Calculated properties

With r2SCAN+rVV10 and r2SCAN, we obtain for Ag2GaAlTe4 (I-4) a strongest Raman line of 130 cm-1, a strongest Raman line percent of area of 58, a strongest Raman line efficiency of 7000 ×10⁻⁹ per cm per sr, a total Raman efficiency of 12000 ×10⁻⁹ per cm per sr and a mean electronic permittivity of 8.66.
With r²SCAN, we obtain for Ba2SrSc2O6 (I4/mmm) a strongest Raman line of 619 cm-1, a strongest Raman line percent of area of 21, a strongest Raman line efficiency of 66 ×10⁻⁹ per cm per sr, a total Raman efficiency of 320 ×10⁻⁹ per cm per sr and a mean electronic permittivity of 3.95.
With r²SCAN, we obtain for NH4LiBeF4 (Pna21) a strongest Raman line of 3227 cm-1, a strongest Raman line percent of area of 22, a strongest Raman line efficiency of 22 ×10⁻⁹ per cm per sr, a total Raman efficiency of 100 ×10⁻⁹ per cm per sr and a mean electronic permittivity of 1.86.
With r²SCAN, we obtain for Sc4Zr3O12 (P1) a strongest Raman line of 493 cm-1, a strongest Raman line percent of area of 5, a strongest Raman line efficiency of 27 ×10⁻⁹ per cm per sr, a total Raman efficiency of 610 ×10⁻⁹ per cm per sr and a mean electronic permittivity of 4.61.
Calculations on Ga2Te3 (Imm2) with r2SCAN+rVV10 and r2SCAN yield a strongest Raman line of 105 cm-1, a strongest Raman line percent of area of 66, a strongest Raman line efficiency of 27000 ×10⁻⁹ per cm per sr, a total Raman efficiency of 41000 ×10⁻⁹ per cm per sr and a mean electronic permittivity of 9.66.
Calculations on ZnGa2TeSe3 (P1) with r2SCAN+rVV10 and r2SCAN yield a strongest Raman line of 136 cm-1, a strongest Raman line percent of area of 42, a strongest Raman line efficiency of 3600 ×10⁻⁹ per cm per sr, a total Raman efficiency of 8500 ×10⁻⁹ per cm per sr and a mean electronic permittivity of 7.42.
With r2SCAN+rVV10 and r2SCAN, we obtain for HfS2 (R-3m) a strongest Raman line of 335 cm-1, a strongest Raman line percent of area of 71, a strongest Raman line efficiency of 1900 ×10⁻⁹ per cm per sr, a total Raman efficiency of 2600 ×10⁻⁹ per cm per sr and a mean electronic permittivity of 7.36. Experimentally, HfS2 (P-3m1) has an electronic permittivity of 6.3 (in the basal plane, FTIR micro-reflectance).
With r²SCAN, we obtain for B (Pnnm) a strongest Raman line of 889 cm-1, a strongest Raman line percent of area of 25, a strongest Raman line efficiency of 11000 ×10⁻⁹ per cm per sr, a total Raman efficiency of 44000 ×10⁻⁹ per cm per sr and a mean electronic permittivity of 11.18. Experiment gives B (R-3m) an electronic permittivity of 6.5 (Kramers-Kronig analysis of EELS loss function).